DFT results

Al15BN16 [P3m1]; r2SCAN; mean atomic volume: 10 Å³ per atom
PtCuAu$_{2}$ [P4/mmm]; r2SCAN; mean atomic volume: 16 Å³ per atom
cinnabar (HgS) [P3221]; PBEsol; mean atomic volume: 23 Å³ per atom [measured: volume 23.55 Å³/atom (diffraction)]
Pd$_{16}$Se$_{7}$ [I-43m]; r2SCAN; mean atomic volume: 17 Å³ per atom
In2Al4N3As3 [Cm]; PBEsol; mean atomic volume: 17 Å³ per atom
ZrFeIr$_{4}$Zn$_{2}$ [P4/mmm]; r2SCAN; mean atomic volume: 15 Å³ per atom
Y$_{2}$CoCuC [P4/mmm]; PET-OMat-S (machine-learned potential); mean atomic volume: 18 Å³ per atom
Rb$_{3}$Pu$_{3}$VS$_{8}$ [R-3m]; r2SCAN+rVV10; mean atomic volume: 28 Å³ per atom
Cu2HgSnSeS3 [Cm]; r2SCAN; mean atomic volume: 22 Å³ per atom
NaLiPr$_{2}$Te$_{4}$ [P2/m]; r2SCAN+rVV10; mean atomic volume: 32 Å³ per atom
InSnCrCl$_{6}$ [P3]; r2SCAN+rVV10; mean atomic volume: 25 Å³ per atom
perovskite PrScO$_{3}$; PBE; mean atomic volume: 13 Å³ per atom [measured: volume 13.01 Å³/atom (298 K, diffraction)]
SrAgBiSe$_{3}$ [P2$_{1}$/m]; r2SCAN+rVV10; mean atomic volume: 27 Å³ per atom
rhombohedral WS$_{2}$, +1.5% biaxial strain in the (0001) plane; LDA; mean atomic volume: 17 Å³ per atom [measured: unstrained WS2 (R3m): volume 17.74 Å³/atom (diffraction)]
Cs$_{2}$CoCl$_{6}$ [Fm-3m]; PBEsol; mean atomic volume: 28 Å³ per atom
Pd$_{8}$SiGe$_{3}$ [I4mm]; HISS; mean atomic volume: 15 Å³ per atom
Ge$_{3}$Si [Pmma], -1.5% biaxial strain in the (010) plane; PET-MAD-S 1.6 (machine-learned potential); mean atomic volume: 22 Å³ per atom
Ba$_{2}$MnTaO$_{6}$ [P4$_{2}$/mmc]; r2SCAN; mean atomic volume: 13 Å³ per atom
LaTi$_{2}$Si$_{2}$N [I4/mmm]; SevenNet-l3i5 (machine-learned potential); mean atomic volume: 17 Å³ per atom
MnPtF$_{6}$ [R-3]; HSE06; mean atomic volume: 14 Å³ per atom [measured: volume 13.30 Å³/atom (diffraction)]
Pt5S5O3 [Cm]; PBEsol; mean atomic volume: 17 Å³ per atom
Na3Cu2FeO6 [C2/m]; r2SCAN+U; mean atomic volume: 11 Å³ per atom
Ir$_{8}$Ge [I4/mmm], +2% biaxial strain in the (110) plane; r2SCAN; mean atomic volume: 15 Å³ per atom
Au3Ag [Fmmm]; PBEsol (remark: doubtful: it relaxed to a cell whose proportions differ from the given one's by over 8%); mean atomic volume: 17 Å³ per atom